First-principles data

| formula | space group | case | experiment | functional | calculated band gap [eV] |
|---|---|---|---|---|---|
| TlBiF4 | P4/mmm | - | - | HSE06 | 4.59 |
| As₂O₆Pb | #162 | keeping the PbSb₂O₆ lattice | - | LDA | 0.64 |
| Sr6Si2NH | R3 | - | - | HSE06 | 0.00 |
| zinc-blende InP | F-43m | - | band gap = 1.3 eV (p-type) | GW (G₀W₀@PBE) | 1.17 |
| AlNaS₂ | #15 | - | - | HSE06 | 4.37 |
| thallium monochloride (TlCl) | #63 | - | TlCl (Pm-3m): band gap = 3.2 eV (single crystal, luminescence excitation spectra) | HSE06 | 3.19 |
| gamma-MnS | P63mc | - | - | HSE06 | 3.94 |
| CuKTe | #194 | - | - | HSE06 | 1.60 |
| potassium metaphosphate (KPO₃) | #62 | - | - | HSE06 | 6.80 |
| magnesium metasilicate perovskite | - | - | MgSiO3 (enstatite, Pbca): band gap = 8.8 eV (300 K, normal-incidence specular reflectance) | HSE06 | 7.95 |
| wurtzite carborundum | - | +1.6% biaxial (112̄0) strain at constant perpendicular cell length | unstrained SiC (2H, P63mc): band gap = 3.2 eV | PBE0 | 3.84 |
| BiGa₂Te₂ | #164 | - | - | HSE06 | 0.00 |
| AsNaSe₂ | #9 | - | AsNaSe2 (Pc): optical gap = 1.87 eV (roughly, from a Tauc plot that assumes a direct gap, at room temperature, by diffuse reflectance, on a powder) | DD-RSH-CAM with spin-orbit coupling | 2.06 |
| β-cristobalite silicon(IV) oxide | #122 | ε_biax = +1.5% in the (001) plane | unstrained SiO2 (quartz, P3121): band gap = 9.0 eV (approximate) | HSE06@PBE | 7.63 |
| lutetium trihydroxide (Lu(OH)₃) | #6 | - | - | HSE06 | 6.05 |
| CaCl₂CsI | #140 | - | - | DD-r2SCANH with spin-orbit coupling | 7.42 |